Calculations on NiRhCu (P3m1, #156) with r2SCAN+SOC yield a m_orb(Ni) for M ∥ c of 0.058 μ_B and a mL(Ni) with spins along the a direction of 0.052 μ_B. With r2SCAN, we obtain for breyite (monocalcium silicate) an atomic volume of 12.5 Å³ per atom. As measured, it has a volume of 13.23 Å³/atom (diffraction). With r2SCAN, we obtain for SrNi2Si (Pmmn, #59) an average self-force constant of Sr of 60 N/m, an average self-force constant of Ni of 146 N/m and an average self-force constant of Si of 158 N/m. With r2SCAN, we obtain for GaZr4N3 (P63/mmc, #194) a principal EFG component Vzz at the Ga site of -16.0 ×10²¹ V/m², an EFG asymmetry parameter η at the Ga site of 0.00, a magnitude of e²qQ/h at the Ga site of 66.3 MHz and a highest-frequency Ga NQR line of 33.2 MHz. With r2SCAN+rVV10 shifted to the HSE06 gap, we obtain for C10H9N3O2S2 (P-1, #2) a long-wavelength refractive index of 2.04, an ion-clamped dielectric constant of 4.14, a real part of the complex refractive index at 589 nm of 2.36, a long-wavelength refractive-index anisotropy of 0.925, a Δn(589 nm) of 1.548 and a direct optical absorption onset E_onset at 1 μm⁻¹ of 2.38 eV. With r2SCAN, we obtain for Cr2VSe4 (C2/m, #12) a largest sphere-integrated spin magnetic moment of 2.80 μ_B. With r2SCAN, we obtain for Li2O2 (Cmce) a conduction-band effective mass of 1.60 m_e. Calculations on GeSiON2 (Cm, #8) with r2SCAN yield an electron density-of-states effective mass of 0.45 m_e, an effective density of states in the conduction band at room temperature of 7.6e+18 cm^-3, an energy offset of the second conduction band from the first of 2.40 eV, a mh* of 3.0 m_e, a hole DOS effective mass of 4.6 m_e and an effective density of states for holes at room temperature of 2.4e+20 cm^-3. With r2SCAN+rVV10, we obtain for lead orthostannate (Pbam, #55) a mass density of 8.27 g/cm^3, a ΔE vs. competing phases of -18 meV atom⁻¹ and a cohesive energy of the solid of 4.59 eV/atom. With r2SCAN+rVV10, we obtain for CrTiSe4 (P2/m, #10) an energy of exfoliation of 19.7 meV/Å², an E_exf per atom of 69 meV atom⁻¹, an exfoliation energy for a more favorable stacking order of 22.2 meV/Å², a N(EF) of the monolayer of 0.31 per eV per atom and a work function W of the 2D sheet of 5.93 eV. With HISS+SOC, we obtain for the (11-20) face of ScInSe2 (R3m, #160) (film 7.6 angstroms in thickness) a valence band maximum below the vacuum level of 5.21 eV. Calculations on Ti3Si (I4/mmm) with r2SCAN yield a ħω_p of 3.69 eV, a √⟨v_F²⟩ of 3.38 ×10⁵ m/s, a ρ0λ product of 13.2 ×10⁻¹⁶ Ω m², a smallest principal plasma frequency of 3.15 eV, a ħω_p (max) of 3.93 eV and a ρ0λ along the best axis of 12.4 ×10⁻¹⁶ Ω m². With r2SCAN+rVV10 with HSE06 band edges, we obtain for an interstitial H atom (H_i) in BiInSe3 (R3m, #160) (at the chemical potential limit most favorable to the defect) an E_form (EF at midgap) of 1.11 eV. Calculations on Gd3Cu3Sb4 (I-43d, #220) with r2SCAN yield an average self-force constant of Gd of 94 N/m, an average self-force constant of Cu of 90 N/m and an average self-force constant of Sb of 118 N/m. With HSE06, we obtain for CsCdCrCl6 (P312, #149) a calculated Eg^dir of 4.23 eV. Calculations on Ba on Hf's site next to Mg on Hf's site in monoclinic HfO2 (P21/c) with r2SCAN yield an association energy for Ba_Hf[2-] + Mg_Hf[2-] → (Ba_Hf–Mg_Hf)[4-] (energy cost of separating the pair) of -0.26 eV.